r2SCAN meta-GGA run on WIr3 in Pm-3m finished: mean atomic volume = 14.5 Å³ per atom; vs measured: WIr3 (P63/mmc): volume 14.35 Å³/atom (diffraction)